| compound | symmetry | system | observed | functional | remark | result |
|---|---|---|---|---|---|---|
| monoclinic ordered Mg₀.₇₅Zn₀.₂₅O (010) | Cm | d_slab = 4.9 Å | - | DFT-HSE06 | - | surface electron affinity 2.44 eV |
| monoclinic Pt₅Mn₃ | P2/m | -1% (001) biaxial strain | - | PET-OMat-S (machine-learned potential) | - | energy relative to the unstrained cell 2.878 meV/atom; mean in-plane stress, positive in tension -3.048 GPa |
| PtN2 | Pa-3 | Lu substituting for Pt, 1 in 8 | - | BEEF-vdW | doubtful: it includes the strain energy of another functional's geometry | substitution energy -2.41 eV |
| orthorhombic Rb₄OIBr | Cmcm | - | - | r²SCAN+rVV10 | - | hole mass (along a) 0.97 m_e; hole mass (along c) 1.0 m_e |
| monoclinic Sc₄N₂Se₃ | C2/m | - | - | DFT-r2SCAN | - | rms displacement along one axis at 0 K (Sc) 0.044 Å; rms displacement along one axis at 0 K (N) 0.055 Å; rms displacement along one axis at 0 K (Se) 0.043 Å |
| tetragonal PtRh₅ | P4/mmm | - | - | DFT-r2SCAN | - | states at the Fermi level per eV per atom of its element (Rh 4d) 1.37; states at the Fermi level per eV per atom of its element (Pt 5d) 0.99 |
| WSTe | R3m | sheet, 4 layers | - | HSE06+D3 | - | cleavage energy 0.38 J/m² |
| orthorhombic SiAs2 | Pbam | - | - | G₀W₀@r²SCAN, before the exciton | - | calculated band gap by G0W0, before the exciton 1.70 eV |
| orthorhombic ZnCeTlTe₃ | Cmcm | - | - | r²SCAN+rVV10 | - | energy above hull 25 meV/atom; cohesive energy 3.63 eV/atom; density 6.60 g/cm³; formation energy with spin-orbit coupling -0.952 eV/atom |
| wolframite-type MoMgO₄ | - | - | - | DFT-r2SCAN | - | field gradient Vzz (Mg) 0.55 ×10²¹ V/m²; field gradient's asymmetry (Mg) 0.44; quadrupole coupling size (Mg) 2.65 MHz; highest NQR line (Mg) 0.767 MHz; field gradient Vzz (Mo) -10.3 ×10²¹ V/m²; field gradient's asymmetry (Mo) 0.99 |
| orthorhombic Sn₂Pt₂NbSc | Pmn2₁ | - | - | DFT-r2SCAN | - | electron mass (along c) 0.52 m_e; electron mass (along a) 0.69 m_e; electron mass (along b) 2.0 m_e |
| a-Al2O3-HfO2 (36.1 mol% Al2O3, balance HfO2) | - | - | - | DFT-r2SCAN | a learned potential made the glass | static dielectric constant 12.677 |
| tetragonal InKSe₂ | I4̄2d | - | InKSe2 (C2/c): volume 31.17 Å³/atom (diffraction) | DFT-r2SCAN | - | volume 32.7 Å³ per atom |
| tetragonal In₃RhLa₄ | P4/mmm | - | - | DFT-r2SCAN | - | resistivity times mean free path along worst axis 38.2 ×10⁻¹⁶ Ω m²; spin polarisation of current -8 % |
| triclinic C₁₈H₈B₂N₄O₄ | P1̄ | - | - | r²SCAN+rVV10 | - | hole mass (at 18° from b) 0.51 m_e; hole mass (along [011]) 2.1 m_e |
| monoclinic C₈H₅F | P2₁ | - | volume 10.96 Å³/atom (90 K, diffraction) | r²SCAN+rVV10 | - | volume 10.2 Å³ per atom |
| tetragonal ZnCuZrHf | P4mm | - | - | DFT-r2SCAN | - | formation energy -0.18 eV per atom |
| orthorhombic In₄Cu₂SbPSe₄ | C222 | lattice parameters set to Cu₂In₄SbPTe₄ values | - | DFT-r2SCAN | - | lowest optical phonon at the zone centre (negative if imaginary) 32.26 cm⁻¹ |
| tetragonal AlInP₂ (112) [zincblende (110)] with a zinc-blende BeTe (110) overlayer, coincidence cell 4 | - | - | - | r²SCAN+rVV10 with HSE06 band edges | this method missed its lab check | valence offset (film less substrate) 0.28 eV; conduction offset (film less substrate) 0.48 eV |
| tetragonal ordered Cd₀.₅Zn₀.₅Te | I4̄2d | carriers: electrons | - | full matrix elements in PBEsol, on HSE06's bands | - | electron mobility from full matrix elements 1400 cm²/(V s) |
| monoclinic Zn₄Pd₂Ba₃ | C2/m | - | - | DFT-r2SCAN | - | elastic constant (C46) 1.9 GPa |
| BiClTe/GeS vdW heterojunction | - | - | - | HSE06 with r²SCAN's spin-orbit shift | - | calculated lower sheet's gap 2.38 eV; calculated upper sheet's gap 1.54 eV |
| trigonal MoSeTe | P3̄m1 | - | - | rev-vdW-DF2 | - | lowest optical phonon at the zone centre (negative if imaginary) 19.39 cm⁻¹ |
| rhombohedral ZrCaP₂ | R3̄m | - | - | DFT-r2SCAN | metallic, and in good metals electrons carry most of the heat | electronic thermal conductivity by Wiedemann Franz at 300 K (PBEsol) 27 W/(m K); bulk over shear modulus 1.45; longitudinal sound speed 6.61 km/s; transverse sound speed 3.97 km/s; mean sound speed 4.39 km/s; Debye temperature 471 K; minimum lattice thermal conductivity 1.1 W/(m K) |